First-principles data

sinoite (Si2N2O), at 1.5 GPa by AM05 => cell volume per atom 11.7 Å^3/atom [observed: Si2N2O (Cmc21) at ambient pressure: volume 11.76 Å³/atom (diffraction)]
NaPb2SbTe4 (C2/m) by r²SCAN => optical permittivity ε_opt 22.00
thallium mercury bromide (Tl2HgBr4) (P21) by r2SCAN+rVV10 => formation energy -0.76 eV atom⁻¹
LiO3Br (R3m) by LAK => average electron effective mass 0.77 mₑ
titanium zirconium niobium nitride (TiZr2NbN4) (P-6m2) by r²SCAN (remark: without LO-TO splitting) => maximum zone-center phonon frequency (no LO-TO splitting) 658 cm^-1
rock-salt BaO (Fm-3m) by r2SCAN, quasi-harmonic to first order => r²SCAN orientation-averaged coefficient of linear thermal expansion at 300 K 15.2 10⁻⁶/K, r2SCAN average linear TEC in the range 300–1000 K 15.7 10⁻⁶/K, average Grüneisen parameter at 300 K (r2SCAN) 1.86, thermal pressure coefficient αK_T at 300 K calculated with r²SCAN 3.39 MPa/K [observed: linear thermal expansion coefficient 17.8 10⁻⁶/K (B1, 293 to 1148 K), Grüneisen parameter 1.56]
Ca(N3)2 (Fddd) by r2SCAN+rVV10 => net spin moment 0.00 μ_B/atom
intermetallic TiTaRu2 (P4/mmm) by LDA => formation energy -0.52 eV atom⁻¹
Heusler ScCu2In by GGA-PBEsol => electronic density of states near the Fermi level (within about 0.2 eV) 0.362 states/eV per atom, average Fermi velocity 6.084 10⁵ m/s, Hill shear modulus 51.51 GPa, polycrystalline Young's modulus (Hill) 133.8 GPa, c11 146.5 GPa, c12 93.08 GPa
KSnP (P3m1) by r2SCAN with spin-orbit coupling => valence-band-edge spin splitting calculated with r²SCAN 7 meV, Rashba spin-orbit coupling strength at the top of the valence band in r2SCAN 0.09 eV Å, r2SCAN share of the spin texture along one axis near the VBM 50 %, r²SCAN spin-splitting energy ΔE at the CBM 52 meV, valence-band-edge valley splitting calculated with r²SCAN 0.000 meV
Tb3O4I (Cmcm) by GGA-PBE => formation energy -3.22 eV atom⁻¹
K2PtI5 (P4/m) by r2SCAN+rVV10 => net spin moment 0.00 μ_B/atom
MgAgSb (F-43m) by PET-OMAD-S (machine-learned potential) (remark: without LO-TO splitting) => maximum zone-center phonon frequency (no LO-TO splitting) 178 cm^-1
intermetallic MnAgAu (Pnma), double counting: fixed, kelvin: 600 by PBEsol+DMFT at 600 K with a fixed double counting, paramagnetic => calculated paramagnetic-phase band gap from dynamical mean-field theory 0.0 eV, maximum persistent local moment μ_loc (one Cartesian component, paramagnetic DMFT) 3.9 Bohr magnetons, maximum instantaneous local moment along a single axis (DMFT) 3.99 Bohr magnetons
thallium mercury sulfide (Tl2Hg3S4) (C2) by r2SCAN+rVV10 => theoretical density 7.32 g/cm^3, E_compound − E_competing phases 80 meV atom⁻¹, cohesive energy of the solid 2.37 eV atom⁻¹
NiCr2S4 (C2/m) by r²SCAN => theoretical density 4.28 g/cm^3, cohesive energy of the solid 4.24 eV atom⁻¹
gold oxide (Au2O) (Pn-3m) by r²SCAN => cell volume per atom 17.6 Å^3/atom
barium iron oxide (BaFe2O4) (Ama2), element: Fe by r2SCAN, calibrated => ⁵⁷Fe Mössbauer isomer shift δ 0.27 mm/s
2H-SnS2 (P-3m1) by PBE+D3 => calculated lowest direct band-gap energy E_dir 1.514 eV [observed: smallest direct gap 2.88 eV (CdI2 type (C6), direct transition, optical absorption)]
cubic Laves phase HfW2 by r²SCAN => cell volume per atom 18.2 Å^3/atom [observed: volume 18.28 Å³/atom (diffraction)]
potassium lithium iridium oxide (K2LiIrO6) (Fm-3m) by GGA-PBE => net spin moment 0.00 μ_B/atom
Sr2CdP2 (Pmmn) by r²SCAN => conduction-band density of states effective mass 0.49 mₑ, minimum directional electron effective mass 0.13 mₑ, m*e along the heaviest axis 1.01 mₑ, vertical energy gap from the conduction band edge to the next band up 0.54 eV, hole DOS mass 0.56 mₑ, lowest hole effective mass in any crystal direction 0.15 mₑ
NpCuPO (P4/nmm) by r²SCAN => modulus of rigidity (G) 68.9 GPa
GaSbO4 (P2/c), no spin by r2SCAN+rVV10 => theoretical density 6.74 g/cm^3, cohesive energy of the solid 4.73 eV atom⁻¹ [observed: GaSbO4 (rutile, P42/mnm): density 6.54 g/cm³]
tantalum telluride (TaTe2) (Cm) by r2SCAN+rVV10 => theoretical density 8.81 g/cm^3, E_compound − E_competing phases 24 meV atom⁻¹, total DOS at the Fermi energy 0.49 per eV per atom [observed: TaTe2 (C2/m): density 9.4 g/cm³]
CuMo2Te2I (P-6m2) by r²SCAN => modulus of rigidity (G) 13 GPa, Young's modulus 33 GPa
potassium lithium fluoride (KLiF2) (P4/mmm) by LDA => cell volume per atom 14.1 Å^3/atom
lithium molybdenum nitride (Li2MoN2) (P63/mmc) by r²SCAN => formation energy -0.80 eV atom⁻¹
Zr2NbCN2 (P-3m1) by SevenNet-0 (machine-learned potential) => min. optical phonon freq. at Γ (imag. as negative) 104.6 cm^-1
zinc-blende CdSe, under biaxial strain of +1.6% in the (001) plane, other dimensions fixed by HSE06@PBE => calculated band gap 1.26 eV [observed: unstrained CdSe (zincblende, F-43m): band gap 1.67 eV]
strontium cadmium oxide (SrCd2O3) (P-3m1) by a calculation of effective masses (r2SCAN on HSE06's structure, without spin-orbit coupling) => ⟨mh*⟩ 1.22 mₑ, conduction-band density of states effective mass 0.25 mₑ, minimum directional electron effective mass 0.25 mₑ, m*e along the heaviest axis 0.28 mₑ, vertical energy gap from the conduction band edge to the next band up 3.71 eV, hole DOS mass 5.89 mₑ
TlMgF3 (Pm-3m) by r2SCAN+rVV10 => formation energy -3.10 eV atom⁻¹